Simulation summary

Formula & Symmetry & Functional & Result & lab value \\
\hline
NpH2F4 & P2/m & r2SCAN+rVV10 shifted to the HSE06 gap & refractive index n for 589 nm light polarised at 3° to the c axis 1.47; refractive index for 589 nm light polarised parallel to the b-axis 1.54; refractive index n for 589 nm light polarised nearly normal to the b–c plane 1.55 & - \\
Sn2GeSi & I-42d & r2SCAN shifted to the HSE06 gap & real part of the refractive index at 589 nm with the electric field perpendicular to c 4.81; refractive index along the c axis at 589 nm 4.65 & - \\
orthorhombic MgPt3O6 & Cmmm & r2SCAN shifted to the HSE06 gap & refractive index along the a axis at 589 nm 3.02; refractive index for 589 nm light polarised parallel to the b-axis 3.06; refractive index along the c axis at 589 nm 2.60 & - \\
monoclinic Cs2ZnPH & P21/m & r2SCAN+rVV10 shifted to the HSE06 gap & refractive index n for 589 nm light polarised at 4° to the c axis 2.32; refractive index n for 589 nm light polarised nearly normal to the b–c plane 2.43; refractive index for 589 nm light polarised parallel to the b-axis 3.03 & - \\
orthorhombic barium zincate & Pnma & r2SCAN shifted to the HSE06 gap & refractive index along the a axis at 589 nm 1.97; refractive index for 589 nm light polarised parallel to the b-axis 2.00; refractive index along the c axis at 589 nm 1.96 & - \\
SrMnGe2S6 & C2/c & r2SCAN+rVV10 shifted to the HSE06 gap & refractive index for 589 nm light polarised parallel to the b-axis 2.48; index of refraction for 589 nm light polarized perpendicular to the bc-plane 2.50; refractive index along the c axis at 589 nm 2.59 & - \\
monoclinic niobium pentachloride & P21/c & r2SCAN+rVV10 shifted to the HSE06 gap & refractive index for 589 nm light polarised parallel to the b-axis 2.16; refractive index n for 589 nm light polarised at 62° to the c axis 2.17; refractive index at 589 nm in a direction 18° from the a axis 2.35 & - \\
K5CaTaP4 & Cc & r2SCAN+rVV10 shifted to the HSE06 gap & refractive index for 589 nm light polarised parallel to the b-axis 2.72; refractive index n for 589 nm light polarised at 29° to the c axis 2.79; refractive index at 589 nm in a direction 25° from the a axis 2.83 & - \\
tetragonal tungsten oxytetrabromide & I4/m & r2SCAN shifted to the HSE06 gap + spin-orbit coupling & real part of the refractive index at 589 nm with the electric field perpendicular to c 4.11; refractive index along the c axis at 589 nm 3.42 & - \\
orthorhombic LaBTeO5 & Pbca & r2SCAN shifted to the HSE06 gap & refractive index along the a axis at 589 nm 1.95; refractive index for 589 nm light polarised parallel to the b-axis 1.98; refractive index along the c axis at 589 nm 2.00 & - \\
C15H11Br2CuN2O & P-1 & r2SCAN+rVV10 shifted to the HSE06 gap & real part of the refractive index at 589 nm with the electric field 33° off the b axis 1.73; real part of the refractive index at 589 nm with the electric field 58° off the b axis 2.18; refractive index n for 589 nm light polarised at 29° to the c axis 3.81 & - \\
VWO4 & P-1 & r2SCAN+U shifted to the HSE06 gap & refractive index at 589 nm in a direction 44° from the a axis 2.20; refractive index n for 589 nm light polarised at 44° to the c axis 2.58; real part of the refractive index at 589 nm with the electric field 46° off the b axis 2.78 & - \\
rhombohedral CuMgTi(PO4)3 & R3c & r2SCAN shifted to the HSE06 gap & real part of the refractive index at 589 nm with the electric field perpendicular to c 2.32; refractive index along the c axis at 589 nm 2.33 & - \\
tetragonal MgFeAlO4 & P4122 & r2SCAN+U shifted to the HSE06 gap & real part of the refractive index at 589 nm with the electric field perpendicular to c 1.92; refractive index along the c axis at 589 nm 1.91 & - \\
monoclinic BaBeTiO4 & Cm & r2SCAN shifted to the HSE06 gap & refractive index along the c axis at 589 nm 1.83; refractive index for 589 nm light polarised parallel to the b-axis 1.84; index of refraction for 589 nm light polarized perpendicular to the bc-plane 1.86 & - \\
monoclinic CaCr3O(PO4)3 & P21/m & r2SCAN+U shifted to the HSE06 gap & refractive index n for 589 nm light polarised at 5° to the c axis 1.79; refractive index for 589 nm light polarised parallel to the b-axis 1.82; refractive index n for 589 nm light polarised nearly normal to the b–c plane 1.83 & - \\
orthorhombic LiMnS2 & Pnnm & r2SCAN shifted to the HSE06 gap & refractive index along the a axis at 589 nm 3.87; refractive index for 589 nm light polarised parallel to the b-axis 3.95; refractive index along the c axis at 589 nm 4.17 & - \\
rhombohedral Sr3Ga2(SeO3)6 & R-3c & r2SCAN shifted to the HSE06 gap & real part of the refractive index at 589 nm with the electric field perpendicular to c 1.89; refractive index along the c axis at 589 nm 1.75 & - \\
rhombohedral magnesium phosphide & R-3c & r2SCAN shifted to the HSE06 gap & real part of the refractive index at 589 nm with the electric field perpendicular to c 3.00; refractive index along the c axis at 589 nm 3.04 & - \\
monoclinic K3CuZn2F9 & C2/m & r2SCAN shifted to the HSE06 gap & refractive index for 589 nm light polarised parallel to the b-axis 1.47; refractive index n for 589 nm light polarised at 31° to the c axis 1.47; refractive index at 589 nm in a direction 33° from the a axis 1.50 & - \\
perovskite-type copper(II) tantalate & Pmmm & r2SCAN shifted to the HSE06 gap & refractive index along the a axis at 589 nm 2.24; refractive index for 589 nm light polarised parallel to the b-axis 2.24; refractive index along the c axis at 589 nm 2.12 & - \\
monoclinic scandium bromide & C2/m & r2SCAN+rVV10 shifted to the HSE06 gap & index of refraction at 589 nm for light polarized perpendicular to the ab-plane 2.02; refractive index along the a axis at 589 nm 2.07; refractive index for 589 nm light polarised parallel to the b-axis 2.07 & - \\
rhombohedral KCd(NO2)3 & R3 & r2SCAN shifted to the HSE06 gap & real part of the refractive index at 589 nm with the electric field perpendicular to c 1.71; refractive index along the c axis at 589 nm 1.72 & - \\
trigonal RbPbYCl6 & P-31c & r2SCAN+rVV10 shifted to the HSE06 gap & real part of the refractive index at 589 nm with the electric field perpendicular to c 1.79; refractive index along the c axis at 589 nm 1.74 & - \\
Tl3ErI6 & C2 & r2SCAN+rVV10 shifted to the HSE06 gap & refractive index n for 589 nm light polarised at 35° to the c axis 2.25; refractive index at 589 nm in a direction 12° from the a axis 2.35; refractive index for 589 nm light polarised parallel to the b-axis 2.38 & - \\
tetragonal Sr2Pb2HoCu3O8 & P4/mmm & r2SCAN shifted to the HSE06 gap & real part of the refractive index at 589 nm with the electric field perpendicular to c 2.81; refractive index along the c axis at 589 nm 2.50 & - \\
DyMnO3 & P63cm & r2SCAN+U shifted to the HSE06 gap & real part of the refractive index at 589 nm with the electric field perpendicular to c 2.17; refractive index along the c axis at 589 nm 2.22 & - \\
NiSO4 & Cmcm & r2SCAN+U shifted to the HSE06 gap & refractive index along the a axis at 589 nm 1.74; refractive index for 589 nm light polarised parallel to the b-axis 1.75; refractive index along the c axis at 589 nm 1.77 & refractive index 1.723 (powder, at 589 nm, greatest principal value, grain immersion in white light), refractive index 1.695 (powder, at 589 nm, least principal value, grain immersion in white light) \\
monoclinic rubidium fluorosulfite & P21/m & r2SCAN shifted to the HSE06 gap & refractive index n for 589 nm light polarised at 14° to the c axis 1.48; refractive index at 589 nm in a direction 30° from the a axis 1.58; refractive index for 589 nm light polarised parallel to the b-axis 1.60 & - \\
BaSi2TeO8 & C2/m & r2SCAN shifted to the HSE06 gap & refractive index at 589 nm in a direction 28° from the a axis 1.70; refractive index for 589 nm light polarised parallel to the b-axis 1.70; refractive index n for 589 nm light polarised at 24° to the c axis 1.77 & - \\
orthorhombic Na2ScBr5 & Cmcm & r2SCAN+rVV10 shifted to the HSE06 gap & refractive index along the a axis at 589 nm 1.78; refractive index for 589 nm light polarised parallel to the b-axis 1.82; refractive index along the c axis at 589 nm 1.84 & - \\
triclinic NH4ZnBP2O8 & P-1 & r2SCAN shifted to the HSE06 gap & refractive index at 589 nm in a direction 31° from the a axis 1.56; refractive index n for 589 nm light polarised at 55° to the c axis 1.56; real part of the refractive index at 589 nm with the electric field 25° off the b axis 1.57 & - \\